First-principles data

Crystal, Symmetry, System, Method, Remark, Result, lab value
BaSc2Sn2O, P4/mmm, -, r2SCAN meta-GGA, -, interband ε2 (3 eV) 9.1; interband ε2 (5 eV) 8.7, -
Ba2La2ZnW2O12, R-3, -, r2SCAN meta-GGA, -, calculated band gap 3.66 eV, "band gap = 3.75 eV (powder, diffuse reflectance)"
Ta4InGaC2, "P-6m2, hexagonal", -, r2SCAN meta-GGA, -, volume 14.8 Å³ per atom, -
Ba3P2(110) surface, "I-42d, tetragonal", "terminated by a half-occupied layer of Ba, with Ba2P2, P, Ba, 2 P, Ba, P, Ba2P2, 6 Ba and Ba2P2 beneath, from the bulk band edges", r²SCAN+rVV10, -, surface ionization energy 2.60 eV, -
ZrSn2S5Se, "Cm, monoclinic", "freestanding sheet, thickness 1 layer", r²SCAN+D3(BJ), -, cleavage energy 0.29 J/m², -
Cd4B6O13, "I-43m, cubic", -, r2SCAN meta-GGA, -, bulk modulus 187 GPa, -
ordered Ga0.75Al0.25N, "Pm, monoclinic", "N-on-Ga antisite defect (N_Ga), Wyckoff position 1b at (0.0, 0.5, 0.5), most favourable chemical potential limit for the defect", r²SCAN with HSE06 band edges, further charges may be stable, formation energy with Fermi level at valence band top (charge +2) 6.13 eV; formation energy with Fermi level at valence band top (charge +1) 6.94 eV; formation energy with Fermi level at valence band top (charge 0) 8.95 eV; formation energy with Fermi level at valence band top (charge -1) 11.41 eV; formation energy with Fermi level at valence band top (charge -2) 15.21 eV, -
SrLaMg2Ni, "P4/mmm, tetragonal", -, r2SCAN meta-GGA, -, mean Bader basin volume (Sr) 26.0 Å³; mean Bader basin volume (La) 31.2 Å³; mean Bader basin volume (Mg) 19.4 Å³; mean Bader basin volume (Ni) 46.2 Å³, -
PdCu2Zn4, "I4/mmm, tetragonal", -, r2SCAN meta-GGA, -, nearest neighbours (Cu–Zn) 2.54 Å; nearest neighbours (Pd–Zn) 2.54 Å, -
ordered SrSe0.25S0.75, "C2/m, monoclinic", "Sr vacancy (V_Sr), Wyckoff 4i, x = 0.37, y = 0, z = 0.13, growth conditions giving the defect its lowest formation energy", r²SCAN+rVV10 with HSE06 band edges, -, formation energy with Fermi level at valence band top (charge -2) 4.64 eV, -
K2BiIO6, "Fm-3m, cubic", -, r2SCAN meta-GGA, -, electron effective mass 0.31 electron masses, -
Bi2Te2Se0.733S0.267, "R-3m, rhombohedral", random substitutional alloy, HSE06 hybrid DFT, -, calculated band gap 0.71 eV, -
Sr3Pt2In2, Pbcm, -, r2SCAN meta-GGA, -, states at Fermi level with spin-orbit coupling 0.41 per eV per atom, -
Y2RhPt3In2, "P3m1, trigonal", -, r2SCAN meta-GGA, -, elastic constant (C11) 199 GPa; elastic constant (C12) 122 GPa; elastic constant (C13) 97.3 GPa; elastic constant (C33) 172 GPa; elastic constant (C44) 45.5 GPa; elastic constant (C14) 2.6 GPa, -
amorphous Al0.5Sn0.5O1.5N0.17/GaN, -, -, r²SCAN with hybrid band edges, a learned potential made the glass, hole barrier 0.552 eV, -
Ni7Pt2Cu, P-1, -, r2SCAN meta-GGA, -, site moments (Pt) 0.27 μB, -
RbGeTe3, "P-1, triclinic", -, r²SCAN+rVV10, -, formation energy -0.49 eV per atom, -
LaCuO3, Pbcm, -, HSE06 hybrid DFT, -, electronic permittivity 5.09; refractive index 2.26; birefringence 0.515; reflectance below the gap 0.149; electronic polarisability 9.57 Å³ per formula unit, -
Ti5AlC2, "P-6m2, hexagonal", -, PBEsol+DMFT, -, calculated band gap 0.00 eV, -
HfO2, Pca21, Ta on Hf's site next to interstitial H, PBE0, -, binding energy (positive if they attract) (Ta_Hf(+1) + H_i(+1) → Ta_Hf–H_i(+2)) -0.15 eV; binding energy (positive if they attract) (Ta_Hf(+1) + H_i(-1) → Ta_Hf–H_i(0)) 0.45 eV; binding energy (positive if they attract) (Ta_Hf(0) + H_i(-1) → Ta_Hf–H_i(-1)) 0.29 eV; binding energy (positive if they attract) (Ta_Hf(-1) + H_i(-1) → Ta_Hf–H_i(-2)) 0.32 eV; binding energy (positive if they attract) (Ta_Hf(-2) + H_i(-1) → Ta_Hf–H_i(-3)) 0.49 eV, -
Ba8CuAu2, C2/m, -, r2SCAN meta-GGA, -, energy above hull 30 meV/atom; cohesive energy 2.75 eV/atom; density 4.51 g/cm³; formation energy with spin-orbit coupling -0.293 eV/atom, -
LaCo2Sb2, "P4/nmm, tetragonal", -, r²SCAN+SOC, -, spin magnetisation 0.10 T, -
Tl2CuI2F2, "P-1, triclinic", -, HSE06 hybrid DFT, -, calculated band gap 1.61 eV, -
Zn4AlGa3P4O4, "P1, triclinic", -, GGA-PBEsol, -, longitudinal speed of sound in a polycrystal 5.819 km/s; transverse speed of sound in a polycrystal 3.052 km/s; elastic Debye temperature 407.9 K, -